Calculated properties

Sr2AgZn5 (Cmcm) / r2SCAN / Ag-site Vzz 12.3 ×10²¹ V/m² / Ag-site field-gradient asymmetry parameter 0.76
tetragonal Ti2Ni2AlBi (I-42d), Sn_Bi center / r2SCAN with HSE06 band edges / acceptor ionization energy (0/-) 0.03 eV / (0/-) level's depth below the conduction band minimum 0.64 eV
monoclinic Mn2TiO6 (C2/m) / HSE06, on the structure from r2SCAN+U / electronic part of the relative permittivity (εel) 6.74
monoclinic Sc2Cr3Si4 (P21/c) / r2SCAN / Sc-site Vzz 1.23 ×10²¹ V/m² / Sc-site field-gradient asymmetry parameter 0.71 / Sc quadrupolar coupling constant CQ (absolute value) 6.55 MHz / highest-frequency Sc NQR line 1.33 MHz
monoclinic Cu2HgSnSe2S2 (C2), Ni_i center / the study of a defect (r2SCAN, against HSE06's band edges) / energy of formation of the defect with the Fermi energy at the gap centre, in the growth limit that favours it 1.09 eV / energy to form the interstitial from its elemental reservoir at a mid-gap Fermi level 0.82 eV
orthorhombic SrBi4Ta2O11Te (Pmc21) / r2SCANh / ΔEf -2.15 eV atom⁻¹
tetragonal BiOCl (P4/nmm) / BLYP (remark: it relaxed far from the starting structure) / V/N 32.8 Å³ per atom [measured: volume 18.59 Å³/atom (diffraction)]
triclinic Ba(PF6)F (P-1), Cl_F center, 2i position, fractional coordinates 0.28, 0.59, 0.59 / r2SCAN with HSE06 band edges (remark: further charges may be stable) / (2+/+) level relative to the valence band maximum 1.44 eV / (2+/+) level's depth below the conduction band minimum 7.24 eV / (+/0) level relative to the valence band maximum 1.86 eV / donor ionization energy (+/0) 6.83 eV
tetragonal Ag2HgGeTe4 (I-4), (001)-plane biaxial strain: +1.5% / B1WC (remark: doubtful: the gap is so narrow that the bands may be crossed or inverted) / theoretical bandgap 0.11 eV
tetragonal Ca2Pt4P3 (I-4m2) / PBEsol with spin–orbit coupling / unscreened plasma frequency 2.7 eV / root mean square electron velocity on the Fermi surface 0.27 ×10⁶ m/s / logarithmic moment ωln of the Eliashberg function 3.1 meV / α²F(ω)/ω-weighted RMS phonon energy 7.8 meV / λ⟨ω²⟩ 260 meV² / phonon energy ħω where cumulative λ(ω) reaches λ/2 2.6 meV
triclinic Pd4Cu5Sb (P-1) / r2SCAN / Sb-site Vzz 9.64 ×10²¹ V/m² / Sb-site field-gradient asymmetry parameter 0.73 / Sb quadrupolar coupling constant CQ (absolute value) 127 MHz / highest-frequency Sb NQR line 35.0 MHz
trigonal NbTaSi2C4 (P3m1) / LDA / DOS near EF (about ±0.2 eV) 0.395 states/eV per atom
tetragonal Sc2FeZn4Ge2 (I4/mmm), in the unit cell of Sc2FeAl4Ge2 / HSE06 / magnetization M 0.27 μB per atom
tetragonal PtAlO4 (I41md) / r2SCAN / mean on-site interatomic force constant (IFC) for Pt 774 N/m / mean on-site interatomic force constant (IFC) for Al 258 N/m / mean on-site interatomic force constant (IFC) for O 289 N/m
orthorhombic ScHfAg(110) (Pnma), 8.5 Å thick film / WC (remark: doubtful: it includes the strain energy of another functional's geometry) / surface energy γ 1.69 J/m^2
orthorhombic Y2CuB2 (Cmmm) / r2SCAN / shear modulus G 52.7 GPa / elastic modulus 134 GPa / transverse contraction ratio 0.27 / density ρ 5.44 g/cm³ / bulk modulus 97.2 GPa / universal anisotropy 0.92
triclinic CdAlCl4 (P-1) / r2SCAN and r2SCAN+rVV10 / highest LO frequency of the IR-active modes 536 1/cm
C10H6CaN4O4 (I41/amd) / r2SCAN+rVV10 / Ca-site Vzz 2.81 ×10²¹ V/m² / Ca-site field-gradient asymmetry parameter 0.00 / Ca quadrupolar coupling constant CQ (absolute value) 2.77 MHz / highest-frequency Ca NQR line 0.594 MHz / O-site Vzz -13.3 ×10²¹ V/m² / O-site field-gradient asymmetry parameter 0.41
cubic Ra2CePdO6 (Fm-3m) / r2SCAN / energy above the convex hull 0.0 meV atom⁻¹ / atomisation energy per atom 5.32 eV atom⁻¹ / density ρ 8.61 g/cm³ / E_form (SOC) -2.514 eV atom⁻¹
AgGeSeF (P4/nmm) / HSE06 / theoretical bandgap 1.67 eV
orthorhombic Cs2LiAsO4 (Cmc21) / r2SCAN / electronic part of the relative permittivity (εel) 2.75 / phonon contribution to the static permittivity 5.00 / RI 1.66 / double refraction 0.008 / normal-incidence reflectance below the band gap 0.061 / electronic contribution to the polarizability 13.2 Å³ per formula unit
NaSr4GaAs2Te3 (P21/c), (203) surface / r2SCAN / surface ionization potential 4.10 eV
orthorhombic Ag2AuCu5 (Amm2) / r2SCAN / lattice parameter a 3.796 Å / length of lattice vector b 7.488 Å / cell length c 7.739 Å / density ρ 11.03 g/cm³ / ⟨dNN⟩ 2.639 Å / shortest Cu nearest-neighbour distance 2.615 Å
MoH2F8 (C2) / r2SCAN+rVV10 / density ρ 3.06 g/cm³ / ΔE vs. competing phases 49 meV atom⁻¹ / atomisation energy per atom 3.90 eV atom⁻¹
orthorhombic CuMnWO5F (Pna21) / r2SCAN+U / energy of the lowest non-altermagnetic order relative to the lowest altermagnetic order -7.4 meV per magnetic atom
tetragonal ZrAu2 (I4/mmm) / r2SCAN (remark: the magnetic order is undecided) / max. atomic moment 0.22 μ_B / spontaneous magnetization 0.00 T / abs((N_↑ − N_↓)/(N_↑ + N_↓)) at EF 0.00 % / energy by which FM order is favored over the best competing order -1 meV per magnetic atom
InSb2Te4 (R-3m) / optB86b-vdW / magnetization M 0.00 μB per atom
monoclinic CrPS4 (C2/m), at a temperature of 300 K / r2SCAN+rVV10 / upper cut-off frequency enclosing 50% of the integrated spectral thermal conductivity κ(ω) for 100 nm grains 69 1/cm / upper cut-off frequency enclosing 90% of the integrated spectral thermal conductivity κ(ω) for 100 nm grains 204 1/cm
orthorhombic YF3(010)/cubic GeTe(100) / r2SCAN+rVV10 / work of separation W_sep 0.28 J/m^2 / shortest nearest-neighbour distance across the interface 2.96 Å / potential step due to the interface dipole -0.13 eV
SrBiF5 (C2/c) / r2SCAN / mean Sr–neighbor distance (8 nearest neighbors) 2.584 Å
orthorhombic CuHg2AlTe4 (Pmn21), Cu_Hg center, under the most favorable growth conditions for the defect / r2SCAN+rVV10 with HSE06 band edges / charge-state 0 formation energy (EF at the VB maximum) 0.43 eV / charge-state -1 formation energy (EF at the VB maximum) 0.46 eV
monoclinic ordered Hg0.5Cd0.5Se(30-1) (Cm), HgCdSe2 termination above HgCdSe2, from the bulk band edges / HSE06 / surface ionization potential 5.98 eV